DFT results

crystal & space group & expt. & method & volume [Å³ per atom] \\
\hline
tetragonal VBO$_{4}$ & I$\bar{4}$, No. 82 & - & r2SCAN+rVV10 & 13 \\
beta-Y2Si2O7 & C2/m & volume 12.91 Å³/atom (100 K, diffraction) & DFT-PBEsol & 13 \\
orthorhombic NiLaC$_{2}$ & Amm2, No. 38 & - & optB86b-vdW & 14 \\
anatase HfO2 & I41/amd & HfO2 (P21/c): volume 11.53 Å³/atom (diffraction) & PET-OMAD-S (machine-learned potential) & 14 \\